Lutetium
Ionization energy: 5.43 eV

Europium
Ionization energy: 5.67 eV

Tellurium
Ionization energy: 9.01 eV

Technetium
Ionization energy: 7.12 eV

Aluminum
Ionization energy: 5.99 eV

Zirconium
Ionization energy: 6.63 eV

Hafnium
Ionization energy: 6.83 eV

Bismuth
Ionization energy: 7.29 eV

Indium
Ionization energy: 5.79 eV

Gallium
Ionization energy: 6.00 eV